* CsKMg2F6 (Cmcm): r2SCAN+rVV10 compression modulus 61 GPa
* MnCuAl2 (P4/mmm, tetragonal): r2SCAN meta-GGA compression modulus 117 GPa
* C-type AlP3O9 (Cc): r2SCAN meta-GGA compression modulus 70 GPa
* gamma-brass (Cu5Zn8): r2SCAN meta-GGA compression modulus 126 GPa; vs expt.: bulk modulus = 121 GPa (synchrotron powder XRD in a diamond anvil cell to 50 GPa)
* Mn2Fe3Pt3 (R3m, rhombohedral): MACE-MPA-0 (machine-learned potential) compression modulus 134 GPa
* YScCr2B8 (Pmc21, orthorhombic): r2SCAN meta-GGA compression modulus 210 GPa
* D022-MgAl3: r2SCAN meta-GGA compression modulus 74 GPa
* InGa2BAs4 (Cm, monoclinic): DFT (PBEsol) compression modulus 73 GPa
* BaH2SiP4O14 (P-1, triclinic): r2SCAN meta-GGA compression modulus 58 GPa
* Sr2Ag4InGa3 (P-4m2): r2SCAN meta-GGA compression modulus 60 GPa
* CaBi2ZrO6 (R3, rhombohedral): MACE-MPA-0+D3(BJ) (machine-learned potential) compression modulus 96 GPa